- Ag3ZnF6 [P21/c]: r²SCAN volume 13.6 Å³ per atom
- orthorhombic CoSbTe [Pmn21]: r²SCAN nearest neighbours (Co–Sb) 2.53 Å, nearest neighbours (Co–Te) 2.54 Å
- tetragonal HfNi2Si2 [I4/mmm]: r²SCAN resistivity from phonons at 300 K (in the basal plane) 15.55 μΩ cm, resistivity from phonons at 300 K (along c) 8.376 μΩ cm, electron-phonon coupling constant λ 0.303, electrons' mean free path at 300 K 8.789 nm
- tetragonal RbSrI2Cl [P4/mmm]: r2SCAN+rVV10 hole mass (in the ab plane) 0.93 m_e, hole mass (along c) 44 m_e
- triclinic WMo2 [P-1]: HSE06 lowest optical phonon at the zone centre (negative if imaginary) 125.2 cm⁻¹
- tetragonal AgInS2(110)/tetragonal ZnSnP2(110): r2SCAN+rVV10 with HSE06 band edges (remark: not checked against measurements) valence offset (film less substrate) -0.51 eV, conduction offset (film less substrate) -0.78 eV
- Ti2MnCo [Fm-3m]: r²SCAN largest spin moment within a sphere 0.81 μB
- β′-TaRu(110)/tetragonal BaTe2(100) stack, coincidence cell 2: r2SCAN+rVV10 (remark: this method failed a lab check: work of separation) work of separation 2.18 J/m²
- monoclinic AgZnPO4 [P21/c], silver self-interstitial, growth conditions giving the lowest defect formation energy: r2SCAN with HSE06 band edges formation energy with Fermi level at valence band top (charge +1) -1.12 eV, formation energy with Fermi level at valence band top (charge 0) 1.64 eV, formation energy with Fermi level at valence band top (charge -1) 4.53 eV
- orthorhombic SbCl3 [Pnma], 121Sb Mössbauer spectroscopy: r2SCAN+rVV10 isomer shift against InSb (Sb) -6.28 mm/s, quadrupole coupling (Sb) 10.83 mm/s, field gradient Vzz (Sb) -24.7 ×10²¹ V/m², field gradient's asymmetry (Sb) 0.23
- orthorhombic TeSe2 [Cmmm]: HSE06 calculated band gap with spin-orbit coupling 0.00 eV
- orthorhombic BaAuZn2Ga [Imm2]: r²SCAN electrons per atom (filled shells, Ga 4s) 1.6, band centre from the Fermi level (filled shells, Ga 4s) -6.18 eV, electrons per atom (filled shells, Ga 4p) 3.1, band centre from the Fermi level (filled shells, Ga 4p) -2.36 eV
- NaCl-type GaN, (111) biaxial strain, ε = -3%: PBEsol (remark: without LO-TO splitting) top optical phonon 307 cm⁻¹ [measured: unstrained GaN (F-43m): highest zone-centre phonon = 552 cm⁻¹]
- trigonal Hf3NbS8 [P-3m1], arsenic incorporated on the sulfur sublattice (site 3 of 4), site fraction 1/24: r2SCAN+D3(BJ) substitution energy 3.20 eV
- orthorhombic Ti3O5 [Cmc21]: r2SCAN+U bulk over shear modulus 2.78, longitudinal sound speed 8.21 km/s, transverse sound speed 4.05 km/s, mean sound speed 4.55 km/s, Debye temperature 594 K, minimum lattice thermal conductivity 1.7 W/(m K)
- monoclinic CsGa3Th3Te3(001) slab [C2/m]: r2SCAN+rVV10 work function 1.13 eV
- K2NaFeF6 [Fm-3m]: r2SCAN+U mean Bader charge (K) 0.90 e, mean Bader charge (Na) 0.90 e, mean Bader charge (Fe) 2.12 e, mean Bader charge (F) -0.81 e
- trigonal CaAlGeH [P3m1]: PBEsol (remark: without LO-TO splitting) top optical phonon 1231 cm⁻¹
- BeTe [R-3m]: r2SCAN+rVV10 field gradient Vzz (Be) 0.059 ×10²¹ V/m², field gradient's asymmetry (Be) 0.00, quadrupole coupling size (Be) 0.075 MHz, highest NQR line (Be) 0.038 MHz, field gradient Vzz (Te) 2.33 ×10²¹ V/m², field gradient's asymmetry (Te) 0.00
- triclinic RbNa2MnBr6 [P1]: r2SCAN+U+rVV10 electron mass (at 18° from the normal to the bc plane) 0.96 m_e, electron mass (at 23° from [11−1]) 1.2 m_e, electron mass (at 2° from c) 2.6 m_e
- Au2Sc2SeS3 [Cm]: r²SCAN volume 25.1 Å³ per atom
- triclinic FeV3O8 [P-1]: r2SCAN+U hole mass (at 3° from [01−1]) 2.0 m_e, hole mass (at 3° from [011]) 7.8 m_e
- monoclinic K2YBiTe4 [P2/m]: r²SCAN mean distance from the K site to its 6 nearest neighbours 3.532 Å
- triclinic FeMo2Te4 [P1]: r2SCAN+rVV10 calculated band gap with spin-orbit coupling 0.00 eV